alpha-GeS: calculated and measured properties

Lattice thermal conductivity at 300 K
- calculated, r2SCAN+rVV10: 5.7 W/(m K)
- calculated, Boltzmann equation in r2SCAN+D3: 5.58 W/(m K)
- calculated, Boltzmann equation in PET-OMAD, on a structure that the potential relaxed and DFT didn't, by the Boltzmann equation in a learned potential: 3.12 W/(m K)
- calculated, Boltzmann equation in r2SCAN+D4: 5.64 W/(m K)
- calculated, Boltzmann equation in r2SCAN+rVV10: 5.73 W/(m K)
- experiment: 2 W/(m K) (thermal conductivity, single crystal, 298 K, approximate)

Band gap
- calculated, DFT-HSE06: 1.69 eV
- calculated, GW (G0W0 from PBE): 1.41 eV
- calculated, LDA (VWN): 1.00 eV
- calculated, DD-RSH-CAM with spin-orbit coupling, on the r2SCAN+rVV10 structure: 1.64 eV
- calculated, GW (G0W0 from r2SCAN): 1.83 eV
- calculated, PBE0: 2.40 eV
- calculated, DFT-PBE: 1.10 eV
- calculated, evGW0, on the r2SCAN+rVV10 structure: 1.89 eV
- calculated, r2SCAN+rVV10: 1.28 eV
- calculated, DFT-PBEsol: 0.99 eV
- calculated, PBEsol with ACBN0's U's, on the r2SCAN+rVV10 structure: 1.29 eV
- calculated, revTPSS: 1.05 eV
- calculated, an optimally tuned hybrid with spin-orbit coupling: 1.75 eV
- calculated, DFT (LDA): 0.98 eV
- experiment: 1.6 eV

Direct gap
- calculated, DD-r2SCANH with spin-orbit coupling, on the r2SCAN+rVV10 structure: 1.74 eV
- calculated, revTPSS: 1.14 eV
- calculated, QSGW, on the r2SCAN+rVV10 structure: 2.08 eV
- calculated, DFT-r2SCAN: 1.36 eV
- calculated, PBE0@PBE: 2.48 eV
- calculated, DFT (LDA): 1.05 eV
- calculated, GW (G0W0 from r2SCAN): 1.83 eV
- calculated, G0W0 from PBE, on the r2SCAN+rVV10 structure: 1.68 eV
- calculated, GW (G0W0 from PBEsol): 1.53 eV
- calculated, B3LYP: 2.59 eV
- calculated, PBE0: 2.54 eV
- calculated, r2SCANh, on the r2SCAN+rVV10 structure: 1.77 eV
- calculated, BEEF-vdW: 1.45 eV
- calculated, DFT-HSE06: 1.71 eV
- experiment: 1.59 eV (smallest direct gap, single crystal, 295 K, photoreflectance)
- experiment: 1.6 eV (smallest direct gap, single crystal, room-temperature absorption)
- experiment: 1.7 eV (smallest direct gap, single crystal, 20 K, photoreflectance)

Bulk modulus
- calculated, DFT (LDA): 45.43 GPa
- calculated, r2SCAN+D4: 28 GPa
- calculated, DFT-r2SCAN: 23 GPa
- calculated, rev-vdW-DF2: 31.78 GPa
- calculated, r2SCAN+rVV10: 31 GPa
- calculated, optB88-vdW: 30.67 GPa
- calculated, rVV10: 30.69 GPa
- experiment: 40.7 GPa (alpha-SnS type)

Heat capacity at 300 K
- calculated, r2SCAN+rVV10: 46.4 J/(K mol GeS)
- experiment: 47.4 J/(mol K) (heat capacity, 298 K)
- experiment: 11.424 cal/(mol K) (heat capacity, 298 K)
- experiment: 11.42 cal/(mol K) (heat capacity, 298 K)

Cohesive energy
- calculated, AFQMC on cohesion (with the RPA's size correction): 3.78 eV/atom
- calculated, DFT-r2SCAN: 3.67 eV/atom
- calculated, DFT-PBE: 3.66 eV/atom
- calculated, the RPA on formation and cohesion (on r2SCAN's orbitals): 3.55 eV/atom
- calculated, diffusion Monte Carlo, on the r2SCAN+rVV10 structure: 3.63 eV/atom
- calculated, AFQMC, on the r2SCAN+rVV10 structure: 3.78 eV/atom
- calculated, r2SCAN+rVV10: 3.85 eV/atom
- calculated, RPA, on the r2SCAN+rVV10 structure: 3.55 eV/atom
- experiment: 715 kJ/mol, or 3.71 eV per atom (heats of formation)